Calculated properties

compound & symmetry & functional & remark & result & measured \\
\hline
SiO$_2$ (100) [P4$_1$2$_1$2] on top of AlInAs$_2$ (112) [zincblende (110)] & - & r²SCAN+rVV10 with HSE06 band edges & - & valence band discontinuity ΔE$_v$ (positive if higher in SiO$_2$) -3.52 eV; conduction band discontinuity ΔE$_c$ (positive if higher in SiO$_2$) 2.63 eV & - \\
Ba$_2$Fe$_2$O$_5$ (barium iron oxide) & P4/mmm, no. 123 & r²SCAN & - & Néel point 609 K; T$_{ord}$ (mean field) 1120 K; θ$_{CW}$ -1160 K; magnon band width 125 meV; speed of the fastest magnons 45 km s⁻¹; magnon velocity (minimum) 11 km s⁻¹ & - \\
full-Heusler Co$_2$FeAl & - & r²SCAN & - & site magnetic moment (max.) 2.93 Bohr magnetons; spontaneous magnetization 1.29 T; unsigned degree of spin polarisation at E$_F$ 64 % & saturation magnetisation 1.23 T (bulk); CoFe0.5Al0.5 (Pm-3m): ordered moment 2.68 μB (film, 10 nm, for Fe, 300 K, XMCD sum rules) \\
a-Nb$_{0.7}$Si$_{0.3}$O$_{2.35}$/InAlAs$_2$ heterojunction & - & dielectric-dependent PBE0 & a learned potential made the glass; this method failed its lab check & calculated gate dielectric bandgap 5.713 eV & - \\